Calculated properties

Compound & Space group & Case & Method & Remark & Result & experimental value \\
\hline
Pnma TiSi(210) on Pna21 BeSiN2(010) & - & - & r2SCAN+rVV10 & this method failed a lab check: work of separation & work of separation 1.98 J/m² & - \\
Ni$_{4}$In$_{3}$Sn$_{2}$Sb (nickel indium tin antimonide) & P3m1 & ε$_{biax}$ = -1.2% in the (0001) plane & r2SCAN-L & - & density of states within about 0.2 eV of the Fermi level 0.379 states/eV per atom & - \\
Na3Fe2Cl8 & C2/m & - & r2SCAN+U+rVV10 & - & states at the Fermi level 0.59 per eV per atom & - \\
ordered BeZn$_{2}$S$_{0.5}$Se$_{2.5}$ & P3m1 & neutral beryllium-on-zinc antisite defect (site 1 of 4), vs. pure elements, 48 atoms/cell & r2SCAN & - & defect formation energy -0.20 eV & - \\
monazite-(Nd) (NdPO$_{4}$) & - & - & RPBE & - & volume 13.1 Å³/atom & volume 12.14 Å³/atom (diffraction) \\
intermetallic Pt$_{2}$ZnAl$_{3}$ & Pmc2$_{1}$ & - & r2SCAN & metallic, and in good metals electrons carry most of the heat & bulk over shear modulus 2.31; longitudinal sound speed 4.74 km/s; transverse sound speed 2.48 km/s; mean sound speed 2.78 km/s; Debye temperature 336 K; minimum lattice thermal conductivity 0.89 W/(m K) & - \\
GaYZnSe$_{2}$STe & P1 & lattice fixed to that of ZnInGaSe$_{2}$STe & PBEsol & - & computed smallest direct gap 1.880 eV & - \\
O$_{0.6364}$Zr$_{0.1818}$Al$_{0.1818}$ glass & - & carbon replacing oxygen, site-averaged & HSE06 & this method missed its lab check; a learned potential made the glass & vertical level above valence band (charge -2 to -1) 2.34 eV; vertical level below conduction band (charge -2 to -1) 2.93 eV & - \\